First-principles data

We ran DFT (PBEsol) on Hf2Mn3Fe (P63/mmc) and found that its B_0 is 176 GPa.
When TiNb2Si6 (C222) is calculated with r2SCAN meta-GGA, the B_0 is 173 GPa.
When triclinic LiTi₅Te₁₀ (P1̄, #2) is calculated with r²SCAN+rVV10, the B_0 is 31 GPa.
Measurements on Ca2MgSi2O7 (P-421m) find a bulk modulus of 99 GPa (powder, synchrotron X-ray diffraction below about 1.7 GPa). When åkermanite (Ca₂MgSi₂O₇) is calculated with r2SCAN meta-GGA, the B_0 is 97 GPa.